[DFT-r2SCAN] AgGaSTe (I212121, no. 24): volume per atom = 26 Å^3/atom
[MACE-MPA-0+D3(BJ) (machine-learned potential)] Mo3WTe2S2Se4 (Pm), 2 + 2 superlattice: volume per atom = 21 Å^3/atom
[DFT-r2SCAN] TiMoAs (P-62m): volume per atom = 15 Å^3/atom
[DFT-HSE06] La2CuNi2 (Immm, no. 71): volume per atom = 20 Å^3/atom
[DFT-r2SCAN] Mn3NiPt12 (P4/mmm, no. 123): volume per atom = 15 Å^3/atom
[DFT-r2SCAN] Ba3Y2ReO9 (P-3m1, no. 164): volume per atom = 15 Å^3/atom
[DFT-HSE06] Cs2Li2ZrSe4 (C222, no. 21): volume per atom = 33 Å^3/atom
[DFT-r2SCAN] ScZr3Zn4 (P4/mmm): volume per atom = 18 Å^3/atom
[r2SCAN+rVV10] RbK2AgAl4O8 (P212121, no. 19): volume per atom = 14 Å^3/atom
[DFT-r2SCAN] Cd3SnTe4 (R-3m): volume per atom = 29 Å^3/atom
[DFT-r2SCAN] NbPd6Cu (Amm2, no. 38), +2% equibiaxial strain in (010): volume per atom = 15 Å^3/atom
[rev-vdW-DF2] CS2 (P42/mnm), at 2 GPa: volume per atom = 22 Å^3/atom
[PET-OMat-S (machine-learned potential)] MnPd11 (Immm, no. 71), +0.8% equibiaxial strain in (001) (remark: not the ground state): volume per atom = 15 Å^3/atom
[DFT-r2SCAN] Tb3GaO6 (Cmc21, no. 36): volume per atom = 13 Å^3/atom; vs experiment: volume 13.64 Å³/atom (diffraction)
[DFT-r2SCAN] Chevrel-phase MgMo3Se4 (P-1, no. 2): volume per atom = 21 Å^3/atom
[r2SCAN+rVV10] C6H4N2O5 (P212121, no. 19): volume per atom = 10 Å^3/atom; vs experiment: volume 10.57 Å³/atom (293 K, diffraction)
[vdW-DF2] Be4CdSSe4 (Imm2, no. 44): volume per atom = 20 Å^3/atom
[HISS+SOC] HfRhPtZn (I-4m2, no. 119): volume per atom = 15 Å^3/atom
[revPBE+D3] C15 ZrV2 (Fd-3m, no. 227): volume per atom = 16 Å^3/atom; vs experiment: volume 17.15 Å³/atom (diffraction)
[r2SCAN+rVV10] NaBiCd2Cl8 (P2/m): volume per atom = 26 Å^3/atom
[DFT-PBEsol] LaNi2P2 (I4/mmm, no. 139): volume per atom = 15 Å^3/atom; vs experiment: volume 15.47 Å³/atom (diffraction)
[DFT (LDA)] Pt2AuZn3 (P4/mmm, no. 123), at 3 GPa: volume per atom = 14 Å^3/atom
[BEEF-vdW] HfGaAlTl (F222): volume per atom = 20 Å^3/atom
[r2SCAN+SOC] PtCu15 (P-6m2, no. 187): volume per atom = 12 Å^3/atom
[r2SCAN+rVV10] C11H15Cl6NO3 (P21): volume per atom = 11 Å^3/atom
[r2SCAN+rVV10] Ge3Cl2Br4 (P-3m1, no. 164), +3.6% equibiaxial strain in (0001): volume per atom = 29 Å^3/atom
[DFT-r2SCAN] Li2La2Si3 (Cmcm, no. 63): volume per atom = 21 Å^3/atom
[DFT-r2SCAN] Cs3Na(O2)4 (I-42m, no. 121): volume per atom = 21 Å^3/atom
[r2SCAN+D3(BJ)] CuAlS2 (P42/m): volume per atom = 22 Å^3/atom; vs experiment: CuAlS2 (I-42d): volume 18.57 Å³/atom (diffraction)
[DFT-r2SCAN] Ti3Ag3Pt2 (R-3m), 1 + 1 superlattice: volume per atom = 16 Å^3/atom
[DFT-PBEsol] Ti2V6C4AsP3 (Cm, no. 8): volume per atom = 11 Å^3/atom
[DFT-r2SCAN] La2Pd4GaAl (P-3m1, no. 164): volume per atom = 21 Å^3/atom